Simulation summary

According to HSE06+D3(BJ), AuNCO (space group R-3) (fixed AgNCO cell) has a computed smallest direct gap of 2.822 eV.
At the DFT (LDA) level, C10H24Cu2N4O8 (space group P-1) (remark: not the ground state) shows a computed smallest direct gap of 0.379 eV.
According to DFT-HSE06, InSbS2 (space group C2/m) has a computed smallest direct gap of 1.388 eV.
At the DFT-r2SCAN level, CsCl-type MgO shows a computed smallest direct gap of 4.591 eV. Experiment gives MgO (Fm-3m) a band gap of 7.8 eV.
At the WC level, molybdenite (MoS2) (space group P6_3/mmc) (at 2 GPa) shows a computed smallest direct gap of 1.663 eV.
At the DFT-PBEsol level, ordered AlP0.25Sb0.75 (space group P-4m2) shows a computed smallest direct gap of 0.741 eV.
According to RS-DDH, C2N2Te2 (space group P2_12_12_1) (at 4 GPa) has a computed smallest direct gap of 3.206 eV.
According to DD-r²SCANH, LiHfIrGe (space group F-43m) (fixed LiHfIrSi cell) has a computed smallest direct gap of 2.519 eV.